hexagonal lutecium (space group P63/mmc, No. 194) | GGA-PBEsol | volume per atom: 27.5 A^3/atom; vs experiment: volume = 29.69 Å³/atom (diffraction)
LiPt (space group P-6m2) | r²SCAN | volume per atom: 13.6 A^3/atom; vs experiment: volume = 13.62 Å³/atom (diffraction)
rhombohedral CaLuCuS3 (space group R3m, No. 160) | HSEsol | volume per atom: 20.3 A^3/atom
H-phase Ti2CS, -2% biaxial strain parallel to (0001) | PET-OMat-S (machine-learned potential) | volume per atom: 12.2 A^3/atom; vs experiment: unstrained Ti2CS (P63/mmc): volume = 12.49 Å³/atom (diffraction)
tetragonal BaCdF4 (space group P4/mmm, No. 123) | PET-OMAD-S (machine-learned potential) | volume per atom: 16.0 A^3/atom
YNi3Ga2 (space group P6/mmm) | r²SCAN | volume per atom: 14.6 A^3/atom
hexagonal ordered Ta0.5Nb0.5C (space group P-6m2, No. 187) | GGA-PBEsol | volume per atom: 12.9 A^3/atom
tetragonal CaMgPd5 (space group I-4m2, No. 119) | r²SCAN | volume per atom: 17.2 A^3/atom
Na2Au3In (space group P63/mmc) | r²SCAN | volume per atom: 21.2 A^3/atom
cubic aluminum trifluoride (space group Pm-3m, No. 221) | r²SCAN | volume per atom: 11.7 A^3/atom; vs experiment: AlF3 (R-3c): volume = 10.92 Å³/atom (diffraction)
brucite Mg(OH)2 (space group P-3m1) | r2SCAN+rVV10 | volume per atom: 7.8 A^3/atom; vs experiment: volume = 8.20 Å³/atom (diffraction)
tetragonal ordered Sc0.5In0.5N (space group P-4m2, No. 115), +0.5% biaxial strain parallel to (001) | GGA-PBE | volume per atom: 15.4 A^3/atom
cubic AuGaAl (space group F-43m, No. 216) | GGA-PBEsol | volume per atom: 18.2 A^3/atom
L12 HfIr3 | r²SCAN | volume per atom: 15.3 A^3/atom; vs experiment: volume = 15.23 Å³/atom (diffraction)
rhombohedral Ra2Cd6As5 (space group R-3m, No. 166) | r2SCAN+rVV10 | volume per atom: 27.5 A^3/atom
TlThF5 (space group Cmcm) | r²SCAN | volume per atom: 16.8 A^3/atom
cubic boron nitride (space group F-43m, No. 216), +2% biaxial strain parallel to (110) | GFN1-xTB (tight binding) | volume per atom: 6.1 A^3/atom; vs experiment: unstrained BN (F-43m): volume = 5.91 Å³/atom (diffraction)
cubic Hf2BN (space group Fd-3m, No. 227) | r²SCAN | volume per atom: 12.8 A^3/atom
V4C3H (space group R-3m) | r²SCAN | volume per atom: 8.6 A^3/atom
tetragonal SrCu2Si2 (space group I4/mmm, No. 139) | LDA | volume per atom: 16.3 A^3/atom; vs experiment: volume = 17.64 Å³/atom (diffraction)
MgSiO3 (space group Cmme) | r²SCAN | volume per atom: 13.9 A^3/atom; vs experiment: MgSiO3 (Pbca): volume = 10.41 Å³/atom (diffraction)
cubic rubidium dichloroiodate (space group Pa-3, No. 205) | r2SCAN+rVV10 | volume per atom: 34.1 A^3/atom
tetragonal PtAc2N2 (space group I4/mmm, No. 139) | r²SCAN | volume per atom: 19.7 A^3/atom
hexagonal Tb3CuSnS7 (space group P63, No. 173) | r²SCAN | volume per atom: 21.5 A^3/atom